DFT results

At the r2SCAN+rVV10 and r2SCAN level, AsOF (Cc, no. 9) (remark: signs depend on the cell's orientation) shows a piezo constant e11 of -0.83 C/m², a piezo constant e12 of 0.09 C/m², a piezo constant e13 of -0.18 C/m², a piezo constant e15 of 0.04 C/m², a piezo constant e24 of -0.09 C/m² and a piezo constant e26 of 0.01 C/m².
According to r2SCAN meta-GGA, CsBa2(N3)5 (Pnma) has a ⟨q_Bader⟩(Cs) of 0.90 e, a ⟨q_Bader⟩(Ba) of 1.66 e and a ⟨q_Bader⟩(N) of -0.28 e.
At the HSE06 hybrid DFT level, the neutral Ge vacancy in ScRu2Ge2 (I4/mmm, no. 139) (25-atom supercell) shows a DOS within ~0.4 eV of EF of 0.339 states/eV per atom.
According to r2SCAN, against HSE06's band edges, interstitial H in LiGaGeO4 (R3) has a donor ionization energy of 0.89 eV, an acceptor ionization energy ΔEA from the valence band edge of 4.36 eV, a trap depth of the deepest defect level, relative to the nearest band edge of 0.89 eV and an E_f(H_i⁺) at the VBM referenced to H2(g) of -2.36 eV.
At the r2SCAN shifted to the HSE06 gap level, CsTlSbF5 (Cmcm, no. 63) shows a refractive index n (λ → ∞) of 1.68, an ε_inf of 2.82, an index of refraction n for 589 nm light of 1.71, a static electronic birefringence of 0.043, a birefringence (λ = 589 nm) of 0.044 and an Abbe number of 36.
At the GGA-PBEsol level, ordered Ba0.5Sr0.5RuO3 (P6_3/mmc, no. 194) (pressure: 4 GPa) shows a V/N of 12.5 A^3/atom.
According to r2SCAN with HSE06 band edges, N on S's site in HgZn2S3 (Fdd2) (site 16b at 0.0 0.26 0.13, in the growth that favours it most) has a formation energy with the Fermi level at midgap of 3.51 eV.
At the HSE06 hybrid DFT level, Ag4Cu (Fmmm, no. 69) shows a V/N of 16.6 A^3/atom.
According to r2SCAN meta-GGA, Sc6GaS5 (C2/m) has an imaginary dielectric function ε2 (interband only) at 3 eV of 5.3 and an imaginary dielectric function ε2 (interband only) at 5 eV of 5.4.
At the r2SCAN meta-GGA level, Ca6Al7O16F (I-42d) shows a calculated energy band gap of 4.36 eV.
According to r2SCAN with HSE06 band edges, a W contact on AlGaN2(0001) (remark: this method failed its lab check) has a Schottky barrier Φn of 1.96 eV and a Schottky barrier Φp of 2.23 eV.
At the r2SCAN+rVV10 with HSE06 band edges level, S on the Se site in CsTeSe3 (P2_1/c, no. 14) (at (0.12, 0.6, 0.47), Wyckoff 4e, for the growth condition that minimizes the defect's E_f) (remark: further charges may be stable) shows a formation energy with the Fermi level at midgap of 0.05 eV.
In experiments on Na2MnGe2Se6 (I4/mcm), the volume is 26.19 Å³/atom (153 K, diffraction). According to GGA-PBE, Na2MnGe2Se6 (I4/mcm) has a V/N of 27.6 A^3/atom.
According to r2SCAN meta-GGA, RuRhAl2 (P4/mmm, no. 123) has a ratio of absorption cross-section to particle volume for a small sphere suspended in water at wavelengths of 400 to 700 nm of 18 μm²/μm³ and a ratio of absorption cross-section to particle volume for a small sphere suspended in water at wavelengths of 700 to 1350 nm of 11 μm²/μm³.
At the rev-vdW-DF2 level, Ti2RuZn (P4/mmm, no. 123) (remark: without LO-TO splitting) shows a highest-frequency Γ mode without LO–TO splitting of 303 cm⁻¹.
According to HSE06 hybrid DFT, Pd3Bi2Sb2 (C2/m, no. 12) has a calculated band-gap energy (incl. SOC) of 0.00 eV.
According to r2SCAN meta-GGA, Zr2SnN (P6_3/mmc, no. 194) has a ratio of absorption cross-section to particle volume for a small sphere suspended in water at wavelengths of 400 to 700 nm of 15 μm²/μm³ and a ratio of absorption cross-section to particle volume for a small sphere suspended in water at wavelengths of 700 to 1350 nm of 5.8 μm²/μm³.
At the GGA-PBEsol level, BaSnSb2O8 (P-3m1, no. 164) (remark: doubtful: two programs disagree under PBEsol) shows a calculated direct gap Eg,dir of 1.374 eV.
At the r2SCAN meta-GGA level, Fe2CoSn3 (Cmmm) shows a K0 of 94 GPa.
According to r2SCAN meta-GGA, Au2GeSb (R-3m) has a modulus of the antimony nuclear quadrupole coupling e²Qq/h of 42.5 MHz and a highest-frequency Sb NQR line of 12.8 MHz.
According to GGA-PBEsol, LaScSi (I4/mmm, no. 139) has a K0 of 64 GPa.
At the HSE06 hybrid DFT level, C15H17CuN5O (P2_1, no. 4) shows a calculated energy band gap of 2.83 eV.
According to r2SCAN meta-GGA, Zr2ZnSi2 (C2/m, no. 12) has a modulus of elasticity in shear of 88.4 GPa, a Young's modulus of elasticity of 219 GPa, a lateral contraction ratio ν of 0.24, a calculated density of 5.98 g/cc, a bulk modulus under hydrostatic loading of 139 GPa and a universal elastic anisotropy index of 0.22.
According to r2SCAN meta-GGA, Ca2Mn12As7 (P-6, no. 174) has a formation energy of -0.52 eV per atom.